DFT results

As measured, In2Ge2O7 (C2/m) has a volume of 12.54 Å³/atom (diffraction). Within r2SCAN, cubic indium germanate is found to have a volume of 10.5 Å³ per atom.